{"formula": "SnF4", "sg": "I41/amd", "xc": "r²SCAN", "Pugh's ductility index (B/G)": 1.87, "speed of longitudinal sound waves [km s⁻¹]": 5.07, "transverse wave speed c_T [km s⁻¹]": 2.83, "Debye velocity [km s⁻¹]": 3.15, "Debye temperature θ_D [K]": 412, "minimum lattice thermal conductivity [W/(m·K)]": 1.2}
{"formula": "Hf2TaVC4", "sg": "Cmmm", "xc": "TPSS", "calculated VBM–CBM gap [eV]": 0.00}
{"formula": "Nb5Ru", "sg": "Cmmm, orthorhombic", "xc": "r²SCAN", "elastic modulus c11 [GPa]": 290, "elastic modulus c12 [GPa]": 132, "elastic modulus c13 [GPa]": 189, "elastic modulus c22 [GPa]": 328, "elastic modulus c23 [GPa]": 133, "elastic modulus c33 [GPa]": 299}
{"formula": "Sc4CoNi2Au", "sg": "R-3m", "xc": "r²SCAN+SOC", "magnetocrystalline anisotropy energy per unit volume [MJ/m³]": 0.21, "anisotropy energy E_ani [meV per magnetic atom]": 0.18}
{"formula": "FeRhPd2", "sg": "P4/mmm", "case": "spins parallel", "xc": "r²SCAN", "magnetic moment [Bohr magnetons per atom]": 1.25}
{"formula": "Y2Cu2O2SeS", "sg": "P4mm, tetragonal", "case": "conduction electrons", "xc": "r²SCAN+SOC", "(S²σ/τ)_max at T = 600 K subject to abs(S) ≥ 100 μV/K [×10¹⁰ W/(m K² s)]": 6.6}
{"formula": "CdI2-type magnesium iodide", "xc": "HSE06", "volume [Å3/atom]": 38.3, "expt.": "volume 34.18 Å³/atom (150 K, diffraction)"}
{"formula": "BiNiIO6", "sg": "P-31c, trigonal", "xc": "r²SCAN", "hole effective mass in the ab plane [m0]": 1.7, "hole eff. mass (c direction) [m0]": 1.8}